HSE run on MgHfIrIn [No. 216] finished: volume = 17.6 Å³ per atom
PET-OMat-S (machine-learned potential) run on MgCoSn [No. 129] finished: volume = 18.4 Å³ per atom
r²SCAN+U run on SrLa15Ni8O24F16 [No. 1] finished: volume = 13.4 Å³ per atom
HISS+SOC run on AlSbO4 [No. 4] finished: volume = 20.3 Å³ per atom
r²SCAN run on Y7SbS5 [Cmcm] finished: volume = 23.0 Å³ per atom
r²SCAN+rVV10 run on K2TiBr4F2 [No. 12] finished: volume = 25.0 Å³ per atom
r²SCAN+rVV10 run on Cu(C4H4N2)(SCN) [No. 4] finished: volume = 11.2 Å³ per atom; vs expt.: volume 12.08 Å³/atom (293 K, diffraction)
r²SCAN run on Zr3VFe8 [No. 160] finished: volume = 14.4 Å³ per atom
r²SCAN+rVV10 run on Ba2Ag2S3 [No. 12] finished: volume = 25.1 Å³ per atom
r²SCAN run on Ta3AuN [No. 63] finished: volume = 15.0 Å³ per atom
r²SCAN run on Cu2In [No. 63], at 2 gigapascals finished: volume = 14.7 Å³ per atom
SG4 run on PtAu3 [C2/m], -1.2% biaxial strain in the (001) plane finished: volume = 16.3 Å³ per atom
r²SCAN+rVV10 run on InNbRuS5 [No. 1] finished: volume = 21.0 Å³ per atom
GGA-PBEsol run on ordered CdS0.5Te0.5 [No. 31], at 2 gigapascals finished: volume = 28.0 Å³ per atom
r²SCAN+D3(BJ)-ATM run on Cu2SnS3 [No. 44] finished: volume = 19.7 Å³ per atom; vs expt.: Cu2SnS3 (Cc): volume 20.11 Å³/atom (diffraction)
PET-OMat-S (machine-learned potential) run on HfTiN2Se [No. 12] finished: volume = 14.2 Å³ per atom